Simulation summary

When a (11-20)-oriented CdPbSeTe surface (R3m, rhombohedral) (thickness t = 6.4 Å) is calculated with PET-OMAD-S (machine-learned potential), the surface formation energy is 0.29 J/m².
We ran optB86b-vdW on In2TiO5 (C2/m) and found that its average volume per atom is 13.5 Å3/atom.
When GeNi₂PdPtSi₃ (Pm, monoclinic) is calculated with DFT (PBEsol), the average volume per atom is 13.6 Å3/atom.
When CuPrSb₂ (P4/nmm, tetragonal) is calculated with r2SCAN+rVV10 (remark: 4f levels left out), the calculated energy gap is 0.00 eV.
When a Hg-on-Ga substitution in CuAu-ordered GaP₀.₅As₀.₅ (P-4m2, tetragonal) (x_Hg = 25%) is calculated with r2SCAN meta-GGA, the calculated largest eigenvalue gap in the neighborhood of the Fermi level is 0.519 eV and the calculated occupied-unoccupied gap is 0.000 eV. As measured, undoped GaP0.5As0.5 (alloy, F-43m) has a band gap of 2.0 eV (300 K).
We ran r2SCAN meta-GGA on KHCO3 (P1) and found that its average volume per atom is 13.3 Å3/atom.
We ran r2SCAN meta-GGA on Cu₇S₆ (R-3m, rhombohedral) and found that its magnetic moment is 0.00 μ_B/atom.
We ran DFT (PBE) on TbPd2Zn (Fm-3m) and found that its bulk elastic modulus is 101 GPa.
We ran a learned potential, quasi-harmonic to first order, on a structure that the potential relaxed and DFT didn't on BMn₃N (Cmcm, orthorhombic) and found that its axial thermal expansivity (1/c)(dc/dT) at room temperature from an ML potential is 8.4 10⁻⁶/K.
When Fe₃Li₃O₁₂Te₂ (P2, monoclinic) is calculated with r2SCAN meta-GGA, the calculated minimum direct band gap is 1.35 eV.
We ran PET-OMAD-S (machine-learned potential) on Al and found that its Poisson's ratio (Voigt–Reuss–Hill average) is 0.302, its longitudinal sound speed in the polycrystalline material is 6.884 km/s, its vt (polycrystal) is 3.668 km/s and its Debye temperature (elastic) is 482.4 K. Experiment gives it a Poisson's ratio of 0.34 (pure, soft), a longitudinal speed of sound of 6300 m/s, or 6.3 km/s (typical value), a transverse speed of sound of 3.08 km/s (293 K, isotropic solid) and a Debye temperature of 428 K (low-temperature value).
We ran r2SCAN meta-GGA on H₄NaTi (P4/nbm, tetragonal) and found that its heat of formation is -0.21 eV/atom.
We ran DFT (PBE) on ordered PbGe₀.₅Si₀.₅ (C2/m, monoclinic) and found that its average volume per atom is 29.1 Å3/atom.
We ran r2SCAN meta-GGA on Au₂GdPd₂ (Cmmm, orthorhombic) and found that its average volume per atom is 18.0 Å3/atom.
When CrF₆MgNa (C2, monoclinic) is calculated with r2SCAN+U, the average volume per atom is 12.3 Å3/atom.
We ran r2SCAN meta-GGA on Ni₁₁Zr₉ (I4, tetragonal) (NM calculation) and found that its average volume per atom is 15.8 Å3/atom. In the lab, Ni11Zr9 (I4/m) shows a volume of 16.13 Å³/atom (diffraction).
We ran r2SCAN+rVV10 on LiBaPo3 (Cmcm) and found that its optical transmission window width above the lowest-energy plasmon is 0.00 eV, its spectral width of the hyperbolic region is 2.14 eV, its metric chroma (C*) is 46, its L* colour parameter is 80, its colour coordinate a* is -2 and its b* component in CIE L*a*b* color space is 46.
We ran DFT (PBE) on Rb4PbO4 (P-421c) and found that its heat of formation is -1.17 eV/atom.
We ran HSE06 hybrid DFT on K2VAsO5 (Pma2) and found that its calculated energy gap is 1.91 eV.
When InP (ε = +2.4% along [111], all other strain components zero) is calculated with SevenNet-l3i5+D3(BJ) (machine-learned potential), the E_strain is 5.663 meV atom⁻¹ and the tension-positive uniaxial stress is 2.897 GPa.
When wurtzite GaN (P63mc) (-3% biaxial strain in the (0001) plane, other dimensions held) is calculated with HSE06@PBE, the calculated lowest direct band-gap energy E_dir is 3.541 eV. In the lab, unstrained GaN (hexagonal, P63mc) shows a band gap of 3.4 eV.
When NiSr₉ (R3m, rhombohedral) (NM calculation) is calculated with r2SCAN meta-GGA, the average volume per atom is 50.8 Å3/atom.
We ran r2SCAN+rVV10 on Hg₂O (Pccn, orthorhombic) and found that its magnetic moment is 0.00 μ_B/atom.
When Ag₅Pt₃ (Pm, monoclinic) is calculated with DFT (PBEsol), the calculated density is 14.68 g/cc, the average nearest-neighbour interatomic distance is 2.773 Å, the a-axis length is 6.695 Å, the lattice constant b is 2.778 Å, the c-axis lattice parameter is 6.851 Å and the ∠(a, c) of the conventional cell is 92.84 °.